DFT results

| Formula | Space group | System | Functional | Remark | Mean atomic volume [A^3/atom] | measured |
|---|---|---|---|---|---|---|
| monoclinic TiMoTaC₃ | C2/m | - | DFT-r2SCAN | - | 11 | - |
| orthorhombic TiMo₂NbC₄ | Pmm2 | - | HISS | - | 10 | - |
| MgHgZn3S5 | R3m | - | DFT-PBEsol | - | 21 | - |
| cubic LiHfPtTl | F4̄3m | - | DFT (LDA) | - | 16 | - |
| orthorhombic TiNbB₄ | Pmmm | 1/1 SL | rVV10 | - | 9 | - |
| orthorhombic Hg₂Cd₃SSe₄ | Imm2 | - | Stillinger-Weber (force field) | - | 27 | - |
| tetragonal Hf₃ZrZn₂In₂ | I4mm | - | HISS | - | 20 | - |
| tetragonal CuPdO₂ | I4₁/amd | - | r2SCAN+U | - | 12 | - |
| ZrNi2Zn | P63/mmc | - | DFT-r2SCAN | - | 14 | - |
| ZrNbSe4 | P2/m | - | r2SCAN+rVV10 | - | 24 | - |
| rhombohedral BiFeO₃ | R3c | - | CHGNet 0.3.0 (machine-learned potential) | not the ground state | 13 | volume = 12.36 Å³/atom (296 K, diffraction) |
| monoclinic AuZrAsO₅ | C2/c | - | DFT-PBEsol | - | 15 | - |
| CsLiZrF6 | P312 | -3% biaxial strain in the (0001) plane | DFT-HSE06 | - | 18 | - |
| Rb2Co(SO4)2·6H2O | P21/c | - | r2SCAN+U | - | 11 | volume = 11.07 Å³/atom (293 K, diffraction) |
| Hf4PtPd | P4/mmm | - | LAK | - | 20 | - |
| Ca2V2O7 | P-1 | - | r2SCAN+rVV10 | - | 13 | - |
| tetragonal CdPdAu₆ | I4/mmm | under 6 GPa | rVV10 | - | 18 | - |
| triclinic RbAg₂HfCl₈ | P1̄ | - | r2SCAN+rVV10 | - | 27 | - |
| CuAl₀.₂₅Fe₀.₇₅S₂ | I4̄2d | random mixed crystal | DFT-r2SCAN | - | 18 | - |
| Ag2Sn3GeTe6 | C2/m | - | PET-OMAD-S (machine-learned potential) | - | 27 | - |
| Au2HgSiSe4 | I-42m | - | DFT (LDA) | - | 24 | - |
| monoclinic C₈H₃Cl₂CuNO₄ | P2₁/c | - | r2SCAN+rVV10 | - | 13 | - |
| FeSi | Pm-3m | - | DFT-PBEsol | - | 10 | - |
| Cr4O2SeS | Pm | - | DFT-r2SCAN | - | 15 | - |